crystal & space group & case & theory & result & measured \\
\hline
BaGeB$_{2}$Se$_{6}$ & P1, triclinic & hole transport & HSE06 + SOC & Seebeck coefficient at 300 K and a carrier concentration of 1e+18 cm⁻³ 525 uV/K; Seebeck coefficient at 300 K and a carrier concentration of 1e+19 cm⁻³ 333 uV/K; Seebeck coefficient at 300 K and a carrier concentration of 1e+20 cm⁻³ 176 uV/K; Seebeck coefficient at 300 K and a carrier concentration of 1e+21 cm⁻³ 82 uV/K & - \\
intermetallic MgAg$_{3}$Zn$_{4}$ & Immm, orthorhombic & - & r²SCAN & mean Bader effective charge Q$_{B}$ of Mg 1.58 e; mean Bader effective charge Q$_{B}$ of Ag -0.60 e; mean Bader effective charge Q$_{B}$ of Zn 0.05 e & - \\
intermetallic TcAl$_{6}$ & Cmcm, orthorhombic & - & r²SCAN & ε′(633 nm) 13; imaginary part of the dielectric function at 633 nm 31 & - \\
Pd5In2Bi & I4/mmm & - & r²SCAN & volume per atom 18 Å3/atom & - \\
WOs3 & P63/mmc & - & r²SCAN & V$_{zz}$(W) -11.1 ×10²¹ V/m²; EFG asymmetry (W) 0.00 & - \\
Ti8Si2Sb & C2/m & - & r²SCAN & Ti–Si nearest-neighbor distance 2.57 Å; Ti–Sb nearest-neighbor distance 2.86 Å & - \\
intermetallic BaSr$_{2}$Au$_{8}$Sn$_{3}$ & C2/m, monoclinic & - & r²SCAN & N(E$_{F}$) 0.37 per eV per atom & - \\
Ta$_{3}$SBr$_{7}$ & Cm, monoclinic & T = 300 K & r2SCAN+rVV10 & median v$_{g}$ of heat-carrying phonons along the κ$_{max}$ direction 1.9 km/s; median lifetime of the phonons responsible for heat conduction along the easiest heat-flow direction 23 ps & - \\
Rb5AuPoO2 & P4/mmm & - & r2SCAN+rVV10 & electron density-of-states effective mass 1.5 m_0; N$_{C}$ (300 K) 4.8e+19 cm⁻³; energy of the next conduction band above the lowest one 2.04 eV; valence-band hole effective mass 3.1 m_0; effective hole mass for density of states calculations 6.5 m_0; effective valence band density of states (300 K) 4.1e+20 cm⁻³ & - \\
SrGaGe & P63/mmc & - & r²SCAN & phonon cut-off frequency ν$_{max}$ 239 cm⁻¹; ⟨ω$_{ph}$⟩ 132 cm⁻¹; Debye characteristic temperature from the first moment of the phonon spectrum 252 K; width of the widest forbidden frequency range between phonon bands 0 cm⁻¹; vibrational zero-point energy 24.5 meV atom⁻¹; c$_{v}$ at 298 K 0.313 J g⁻¹ K⁻¹ & SrGaGe (alloy, P6/mmm): Debye temperature = 250 K (calorimetric, T^3 term of normal-state low-temperature heat capacity) \\
calcium bismuth tin oxide CaBi$_{2}$SnO$_{6}$ & R3, rhombohedral & - & r2SCAN shifted to the HSE06 gap & ordinary-ray index of refraction at a wavelength of 589 nm 2.30; c-axis refractive index at 589 nm 2.25 & - \\
2H-MoS$_{2}$ & - & - & HSE06 + SOC & Seebeck tensor component S$_{aa}$ at 900 K without doping -186 uV/K; S$_{c}$ (undoped, 900 K) 517 uV/K & - \\